Simulation summary

| formula | symmetry | case | method | remark | result | experiment |
|---|---|---|---|---|---|---|
| LiNbPd$_{2}$ | Fm-3m, No. 225 | - | r2SCAN | - | flat-surface solar absorptance 42 %; −Re(ε)/Im(ε) at a wavelength of 633 nm 0.00; reflectance (633 nm) 52 %; visible light transmission (VLT) at 10 nm film thickness 24 %; variation of reflectance R with polarisation at 633 nm 0 points; principal plasma energy ratio ħω_p,mid/ħω_p,max 1 | - |
| Hf$_{8}$Pd$_{7}$BeSn$_{8}$ | F-43m, No. 216 | - | r2SCAN | - | total magnetic moment per atom 0.00 μB/atom | - |
| Li$_{5}$Fe$_{2}$Si$_{2}$O$_{9}$ | C2/m, No. 12 | - | r2SCAN+U | - | volume 7.9 Å³/atom | - |
| zinc-blende CdTe | F-43m, No. 216 | +1.5% (001) biaxial strain | PBEsol | - | minimum optical phonon frequency ω$_{min}$ at the Γ point (imaginary modes negative) 137.7 cm⁻¹; average lattice thermal conductivity at 300 K 6.374 W m⁻¹ K⁻¹; κ$_{L}$ (⊥ c, 300 K) 6.418 W m⁻¹ K⁻¹; c-axis κ$_{lat}$ at 300 K 6.287 W m⁻¹ K⁻¹; orientation-averaged phonon thermal conductivity at 300 K for isotopically pure material 6.516 W m⁻¹ K⁻¹ | unstrained CdTe (F-43m): thermal conductivity = 0.06 W/(cm K) (298 K, approximate value), thermal conductivity = 7.5 W/(m K) (300 K), thermal conductivity = 6.28 W/(m K) (lattice part) |
| dolomite (CaMgC$_{2}$O$_{6}$) | - | (0001) biaxial strain, ε$_{∥}$ = -3%, ε$_{⊥}$ = 0 | PBE | doubtful | electron band mass 2.05 mₑ | - |
| KScZr$_{2}$O$_{6}$ | Amm2, No. 38 | - | PBEsol | - | reciprocal of the direction-averaged inverse hole effective mass 1.798 mₑ | - |
| LuAlO$_{3}$ | I4/mcm, No. 140 | - | PBE | - | volume 9.9 Å³/atom | - |
| CsTlClBr | P4mm, No. 99 | cadmium replacing thallium, sublattice concentration 1/8 | PBE | - | lattice parameter along the a axis 4.834 Å; c-axis lattice parameter 7.314 Å; ⟨d$_{NN}$⟩ at the dopant site 2.694 Å; volume change per atom -0.838 % | - |
| Gd$_{2}$ScSi$_{2}$ | P4/mbm, No. 127 | - | r2SCAN | - | mass per unit volume 6.08 g/cm^3; cohesive energy E$_{c}$ 5.07 eV per atom; DOS at E$_{F}$ 0.43 per eV per atom | - |
| Hf$_{9}$Mo$_{4}$B | P6$_{3}$/mmc, No. 194 | - | r2SCAN | - | total magnetic moment per atom 0.00 μB/atom | - |
| LiSrPo3 | Cmcm | - | r2SCAN+rVV10 | - | total magnetic moment per atom 0.00 μB/atom | - |
| DyNiZn | P-62m | - | r2SCAN | - | mass per unit volume 9.12 g/cm^3; energy relative to competing phases 5 meV/atom; DOS at E$_{F}$ 0.71 per eV per atom | - |